Calculations on BaCu [No. 194] with rev-vdW-DF2 yield an exfoliation energy of 34.99 meV/Å^2.
Calculations on SnVO4 [No. 65] with r²SCAN+U with independent particles and r²SCAN+U's gap, at long wavelengths yield a Δn(ω→0) in the IPA of 0.287 and a long-wavelength refractive index (IPA) of 2.47.
Calculations on Sr10Bi3Sb3 [No. 189] with HSE06 yield a calculated energy gap of 0.00 eV.
With r2SCAN, we obtain for SrYSnSb3 [No. 156] an average volume per atom of 32.5 Å³ per atom.
With r2SCAN, we obtain for Ba2Pd3P [No. 25] an elastic constant C44 of 19.0 GPa, an elastic constant C55 of 17.2 GPa and an elastic constant C66 of 21.5 GPa.
Calculations on a (010) film of Ce2Ru2Al (about 10 Å thick, with La for the outermost Ce) with PBEsol yield an electron work function of 2.45 eV.
With r²SCAN+SOC, we obtain for Zn4BiTeSBr [No. 119] an enthalpy of formation of -0.26 eV atom⁻¹.
Calculations on PtCuZn4 [No. 12] with r2SCAN yield an EFG Vzz (Cu) of -3.59 ×10²¹ V/m², a Cu quadrupolar asymmetry parameter ηQ of 0.11, a magnitude of the Cu quadrupole coupling constant of 19.1 MHz and a highest Cu NQR frequency of 9.58 MHz.
Calculations on Cs2In4O7 [P-31m] with r2SCAN yield an electron DOS mass mde of 0.26 m0, an electron effective density of states (Nc) at room temperature of 3.4e+18 per cm³, an energy offset of the second conduction band from the first of 3.10 eV, a hole eff. mass of 2.0 m0, a hole DOS mass mdh of 7.7 m0 and an effective density of states in the valence band at room temperature of 5.4e+20 per cm³.
Calculations on 4Hb-TaS2 [No. 194] with r²SCAN+D3(BJ) yield a unit-cell parameter a of 3.342 Å, a c lattice constant of 23.80 Å, a mass density of 7.069 g/cm^3, a mean nearest-neighbour distance of 2.465 Å, a d_min(S–first shell) of 2.460 Å and a d_max from S to its first coordination shell of 2.471 Å. As measured, it has a = 3.332, c = 23.62 Å (4Hb). As measured, TaS2 (phase not stated) has a density of 6.86 g/cm³.
Calculations on a chemically disordered alloy of Cu3Sb0.125As0.875S4 [No. 121] with r2SCAN yield a mixing energy of 1.1 meV per atom, a mixing enthalpy interaction parameter of 0.083 eV per shared site, a mass density of 4.54 g/cm^3 and a (V − V_Vegard)/V_Vegard of 0.0 %.
With r2SCAN, we obtain for Rh4Zn3Si [No. 139] an ε′(633 nm) of 2.0 and an imaginary part of the dielectric constant at a wavelength of 633 nm of 16.
With r2SCAN, we obtain for the (1 0 0) surface plane of AgV3O8 [No. 11] (top layer O, then O and VO) a tensile surface stress τ averaged over in-plane directions of 2.2 N/m.
With r²SCAN with HSE06 band edges, we obtain for Eu on AlN(0001) (remark: this method failed its lab check) an n-type Schottky barrier height of 1.43 eV and a p-type Schottky barrier height of 4.18 eV.
Calculations on Mg3Pd4Al2 [No. 164] with r2SCAN yield an ε2 at 3 eV excluding the intraband (Drude) term of 8.4 and an ε2 at 5 eV excluding the intraband (Drude) term of 6.2.
With r²SCAN+SOC, we obtain for electrons in TlDySe2 [R-3m] a maximum S²σ/τ at room temperature of 31 ×10¹⁰ W/(m K² s), a maximum S²σ/τ at 600 K of 76 ×10¹⁰ W/(m K² s) and a maximum S²σ/τ at 900 K of 110 ×10¹⁰ W/(m K² s).
With r2SCAN, we obtain for Cr2RuC [R3m] a B0 of 226 GPa.
Calculations on BeMnFeO4 [Pnma] with r²SCAN+U yield a shear modulus of 93 GPa and a modulus of elasticity of 240 GPa.
With r²SCAN+SOC, we obtain for hole transport in InGa3Sb4 [No. 215] (remark: The undoped crystal's own electrons and holes change the coefficient by 10 μV/K or more up to 10¹⁹ per cm³ at 300 K, up to 10¹⁹ at 600 K and up to 10¹⁹ at 900 K, and the second set's often at heavier doping and lower temperature too. Those values, of which some even have their sign reversed, hang on the gap, and on giving electrons and holes the same relaxation time. r2SCAN can close a real gap) a maximum power factor per unit relaxation time (PF/τ) for Seebeck magnitudes ≥ 100 μV/K at 600 K of 13 ×10¹⁰ W/(m K² s) and a maximum power factor per unit relaxation time (PF/τ) for Seebeck magnitudes ≥ 100 μV/K at 900 K of 29 ×10¹⁰ W/(m K² s).
With r2SCAN, we obtain for V2MoCo9 [No. 160] a D(EF) of 0.64 per eV per atom.
With r²SCAN+rVV10, we obtain for Sc4AsTe4 [No. 12] a shear modulus of 39.1 GPa, a modulus of elasticity of 95.0 GPa, a Poisson's ratio ν of 0.21, a mass density of 5.41 g/cm^3, a bulk modulus of 55.0 GPa and an AU of 0.29.
Calculations on Ge5Te4Se [I4/mmm] with HSE06+SOC yield an electron effective mass along the lightest direction of 0.084 m0, an electron effective mass along the heaviest direction of 0.22 m0, an electron DOS mass mde of 0.48 m0, an electron effective density of states (Nc) at room temperature of 8.5e+18 per cm³, a hole eff. mass of 0.034 m0 and a smallest eigenvalue of the hole effective mass tensor of 0.032 m0.
With HSE06, we obtain for Fr5AuO2Te [P4/mmm] a calculated minimum direct energy gap of 1.83 eV, a calculated SOC-corrected band gap of 1.75 eV and a calculated minimum direct band gap with spin-orbit coupling of 1.79 eV.
Calculations on PS2 [P21] with r²SCAN+rVV10 yield an enthalpy of formation of -0.12 eV atom⁻¹.
With PBEsol+D3(BJ), we obtain for GaAs5 [No. 9] (at 6 GPa) a N(E) within ~0.4 eV of EF of 0.310 states/eV per atom.
Calculations on C15H15ClO6 [No. 4] with r²SCAN+rVV10 yield an EFG Vzz (Cl) of 34.5 ×10²¹ V/m², a Cl quadrupolar asymmetry parameter ηQ of 0.12, a magnitude of the Cl quadrupole coupling constant of 68.1 MHz and a highest Cl NQR frequency of 34.1 MHz.
Calculations on hole transport in Sb2F7 [No. 11] with HSE06+SOC yield a thermopower at 600 K for a doping level of 1e+18 cm⁻³ of 709 μV/K, a thermopower at 600 K for a doping level of 1e+19 cm⁻³ of 511 μV/K, a thermopower at 600 K for a doping level of 1e+20 cm⁻³ of 315 μV/K and a thermopower at 600 K for a doping level of 1e+21 cm⁻³ of 139 μV/K.
With r²SCAN+U, we obtain for α-MnSO4 an effective mass of electrons of 0.56 m0.
With r2SCAN, we obtain for Sr2Au4Sn3Sb [No. 115] a Bader partial charge averaged over Sr sites of 1.47 e, a Bader partial charge averaged over Au sites of -0.98 e, a Bader partial charge averaged over Sn sites of 0.32 e and a Bader partial charge averaged over Sb sites of 0.01 e.
With HSE06, we obtain for Ba2AgP2 [No. 12] a calculated minimum direct energy gap of 0.44 eV, a calculated SOC-corrected band gap of 0.45 eV and a calculated minimum direct band gap with spin-orbit coupling of 0.45 eV.
Calculations on Sc3RuGaAl2Ge2 [No. 38] with r2SCAN yield a Bader partial charge averaged over Sc sites of 1.54 e, a Bader partial charge averaged over Ru sites of -3.15 e, a Bader partial charge averaged over Ga sites of -0.20 e, a Bader partial charge averaged over Al sites of 1.47 e and a Bader partial charge averaged over Ge sites of -2.11 e.
Calculations on normal spinel MgAl2O4 (uniaxial strain ∥ [110]: +2%, transverse dimensions constant) with PBEsol (remark: without LO-TO splitting) yield a highest phonon wavenumber at q = 0 (without LO–TO splitting) of 725 cm⁻¹. Experimentally, unstrained MgAl2O4 (cubic spinel, Fd-3m) has a highest zone-centre phonon of 768 cm⁻¹ (single crystal, confocal Raman).